crystal; space group; system; method; remark; result; measured
Sn2Se3; R-3m; -; HSE; -; calculated band gap 0.00 eV; -
HfCo3Al2; P4/mmm, tetragonal; -; mBEEF; -; density of states within about 0.2 eV of the Fermi level 0.492 states/eV per atom; -
Sn4BiSb; Pmmm, orthorhombic; -; r2SCAN+rVV10; -; resistivity times mean free path along worst axis 8.91 ×10⁻¹⁶ Ω m²; -
Ba2ZnSc(BO3)3; P-1, triclinic; -; r²SCAN; -; "rms displacement along one axis at 298 K (Ba) 0.089 Å; rms displacement along one axis at 298 K (Zn) 0.094 Å; rms displacement along one axis at 298 K (Sc) 0.073 Å; rms displacement along one axis at 298 K (B) 0.081 Å; rms displacement along one axis at 298 K (O) 0.097 Å"; -
NaAcS2; I41/amd, tetragonal; -; r2SCAN+rVV10; -; "mean on site force constant (Na) 25 N/m; mean on site force constant (Ac) 133 N/m; mean on site force constant (S) 77 N/m"; -
SrPdSn2Si; I4mm; -; HSE; -; calculated band gap 0.00 eV; -
CoSi (cobalt monosilicide); C2/m, monoclinic; keeping the PtSi lattice; DFT-LDA; -; "density of states within about 0.2 eV of the Fermi level 0.821 states/eV per atom; mean Fermi velocity 3.408 10⁵ m/s"; -
PdZn2; P-3m1, trigonal; -; vdW-DF3-opt2; -; lowest optical phonon at the zone centre (negative if imaginary) 92.83 cm⁻¹; -
Ba2OBr2; Ibam; at 300 K; r2SCAN+rVV10; -; "median speed (heat carriers along the worst direction) 1.2 km/s; median lifetime (heat carriers along the worst direction) 7.6 ps"; -
NaTl5Pb5; Cm; -; the bands' velocities (r2SCAN, with PBEsol's spin-orbit correction); -; plasma energy in r2SCAN, with any correction for spin-orbit coupling 3.68 eV; -
Y4C7; P21/c; P on C's site, site 4e at 0.21 0.12 0.95, in the growth that favours it most; r2SCAN with HSE06 band edges; -; "formation energy with Fermi level at valence band top (charge +1) -0.58 eV; formation energy with Fermi level at valence band top (charge 0) 0.59 eV"; -
IrP2 (iridium diphosphide); P21/c, monoclinic; Va(P) center, 4e (0.34, 0.62, 0.13), under optimal growth conditions for forming this defect; r2SCAN with HSE06 band edges; further charges may be stable; "formation energy with Fermi level at valence band top (charge +2) 2.54 eV; formation energy with Fermi level at valence band top (charge +1) 2.18 eV; formation energy with Fermi level at valence band top (charge 0) 2.84 eV; formation energy with Fermi level at valence band top (charge -1) 3.75 eV; formation energy with Fermi level at valence band top (charge -2) 5.25 eV; formation energy with Fermi level at valence band top (charge -3) 7.00 eV"; -
Nb4Pd4Pt3; C2/m, monoclinic; -; r²SCAN; -; "reflectance (450 nm) 54 %; reflectance (550 nm) 54 %; reflectance (633 nm) 57 %; reflectance (650 nm) 58 %"; -
Mg5SeS4; I4/mmm, tetragonal; -; r²SCAN; -; mean electron mass 0.36 electron masses; -
RhAs2; P21/c; -; r²SCAN; -; "electron Frohlich coupling 0.150; electron polaron binding 4.7 meV; hole Frohlich coupling 0.147; hole polaron binding 4.5 meV; hole polaron mass 0.48 m_e; mean longitudinal polar phonon 31 meV"; -
PmTaBr8; P21/c, monoclinic; -; r2SCAN+rVV10; -; density 5.08 g/cm³; -
LaRuSn; C2/m, monoclinic; -; r²SCAN; -; "mean Bader charge (La) 1.30 e; mean Bader charge (Ru) -0.99 e; mean Bader charge (Sn) -0.31 e"; -
silicon tantalum magnesium oxide glass (Si0.69Ta0.25Mg0.06O2.065); -; -; HSE; a learned potential made the glass; calculated gap with tail states 5.149 eV; -
largely disordered PbSc gate on a-Al2O3, interfacial oxygen 4.5 nm⁻²; -; -; r²SCAN; a learned potential made the glass; work function of the parted electrode 3.830 eV; -
SnS (stannous sulfide); P21/m, monoclinic; under biaxial strain of -1% in the (001) plane; rev-vdW-DF2; -; "energy relative to the unstrained cell 1.543 meV/atom; mean in-plane stress, positive in tension -0.993 GPa"; -
tetragonal SrZrO3; I4/mcm; -; r²SCAN; -; volume 13.9 Å³ per atom; SrZrO3 (Pnma): volume = 13.79 Å³/atom (diffraction)
4H-SiC; P63mc; Si vacancy, site 2a at 0 0 0; r2SCAN with HSE06 band edges; -; "zero phonon line (electron capture at charge +2) 1.72 eV; relaxation energy (electron capture at charge +2) 0.36 eV; mean phonon energy (electron capture at charge +2) 91 meV; emission peak if radiative (electron capture at charge +2) 1.36 eV"; -
CaNi2Ga2; P4/nmm, tetragonal; -; r²SCAN; -; calculated band gap 0.00 eV; -
trigonal lutetium(III) hydride; -; -; r²SCAN; "has imaginary modes; may be too low, without LO-TO splitting"; highest phonon frequency 1477 cm-1; -